Simulation summary

With r²SCAN, we obtain for trigonal P7Pd18Sb3Sr2 (P3m1, trigonal) a D_calc of 8.15 g cm⁻³, an energy above the lowest-energy combination of other phases of 26 meV per atom, a crystal binding energy relative to isolated atoms of 4.23 eV atom⁻¹ and a total DOS at the Fermi energy of 0.48 per eV per atom.

With r²SCAN, we obtain for MoP (P-6m2) (at 4 GPa) a bulk resistivity × MFP, basal plane of 12.91 10⁻¹⁶ Ω m² and a c-axis resistivity–mean free path product of 9.101 10⁻¹⁶ Ω m².

With r²SCAN, we obtain for orthorhombic O3SnSr (Pnma, orthorhombic) an ion-clamped dielectric constant (r²SCAN) of 3.96.

Calculations on monoclinic CoF3Na (P21/m, monoclinic) with r2SCAN+U yield a cell volume per atom of 11.4 Å³/atom. Experimentally, CoF3Na (Pnma) has a volume of 11.83 Å³/atom (293 K, diffraction).